Compound & Space group & Functional & Result & experiment \\
\hline
C9H11O3N & P1 & HSE06 & computed min. direct gap 4.66 eV; computed band gap with SOC 4.64 eV & - \\
Tl2ThI2Br4 & C2/m & HSE06 & computed min. direct gap 4.42 eV; computed band gap with SOC 3.85 eV; computed lowest direct bandgap including spin-orbit interaction 4.00 eV & - \\
C$_{19}$H$_{13}$Br$_{2}$N$_{3}$O$_{2}$ & C2/c & HSE06 & computed min. direct gap 3.50 eV; computed band gap with SOC 3.49 eV & - \\
B3 calcium monosulfide & - & HSE06 & computed min. direct gap 4.76 eV & CaS (NaCl structure, Fm-3m): smallest direct gap 5.34 eV (2 K, at X) \\
spinel cadmium aluminum sulfide & Fd-3m & HSE06 & computed min. direct gap 3.54 eV; computed band gap with SOC 3.49 eV & CdAl2S4 (I-4): optical gap 3.94 eV (assuming a direct transition, at 85 K, from optical transmittance and reflectance, on a single crystal); CdAl2S4 (tetragonal, I-4): band gap 4.2 eV (approximate) \\
CoMn$_{2}$O$_{6}$ & C2/m & HSE06 & computed min. direct gap 2.92 eV & - \\
Na$_{3}$Zn$_{2}$NiF$_{9}$ & P-3m1 & HSE06 & computed min. direct gap 5.59 eV & - \\
C$_{12}$H$_{15}$Cl$_{2}$NO$_{4}$ & P-1 & HSE06 & computed min. direct gap 4.84 eV; computed band gap with SOC 4.84 eV & - \\
Tl$_{3}$Mn$_{2}$Cl$_{2}$F$_{5}$ & I4/mmm & HSE06 & computed min. direct gap 4.09 eV; computed band gap with SOC 3.80 eV & - \\
NaSbO2(OH)2 & P21/c & HSE06 & computed min. direct gap 3.83 eV & - \\
Li$_{4}$TeO$_{5}$ & P-1 & HSE06 & computed min. direct gap 5.08 eV & - \\
Na5CoO2(CO3) & P2 & HSE06 & computed min. direct gap 2.82 eV & - \\
KSr$_{4}$P$_{2}$I$_{3}$ & P-3m1 & HSE06 & computed min. direct gap 2.60 eV & - \\
Li$_{5}$VP$_{3}$ & Imm2 & r2SCAN & computed min. direct gap 0.51 eV & - \\
Sr$_{4}$SbBr$_{5}$ & Immm & HSE06 & computed min. direct gap 2.07 eV; computed band gap with SOC 1.99 eV; computed lowest direct bandgap including spin-orbit interaction 1.99 eV & - \\
AcTeI & Pmmn & r2SCAN+rVV10 & computed min. direct gap 2.46 eV; computed band gap with SOC 2.28 eV & - \\
NaFeP2O7 & P21/c & HSE06 & computed min. direct gap 4.11 eV & - \\
CuCd$_{3}$Cl$_{8}$ & C2/m & HSE06 & computed min. direct gap 2.45 eV & - \\
C14H13N3O7 & P-1 & r2SCAN+rVV10 & computed min. direct gap 2.26 eV & - \\
LiRuCl$_{2}$F$_{4}$ & P-42$_{1}$m & HSE06 & computed min. direct gap 2.21 eV & - \\
GdAgO$_{2}$ & P6$_{3}$/mmc & HSE06 & computed min. direct gap 3.85 eV & - \\
ScTa$_{3}$S$_{6}$ & P6$_{3}$22 & HSE06 & computed min. direct gap 1.08 eV; volumetric mass density 6.97 g cm⁻³; E$_{hull}$ (compound itself excluded from the hull) -53 meV per atom & - \\
BaAlH$_{5}$ & Pna2$_{1}$ & GW (G0W0@r2SCAN) & computed min. direct gap 4.88 eV; quasiparticle weight at the valence band maximum 0.79; Z factor at the conduction band edge 0.82; computed band gap with SOC 4.72 eV; computed lowest direct bandgap including spin-orbit interaction 4.88 eV & - \\
CsK$_{2}$MoS$_{4}$ & Fmm2 & HSE06 & computed min. direct gap 1.10 eV & - \\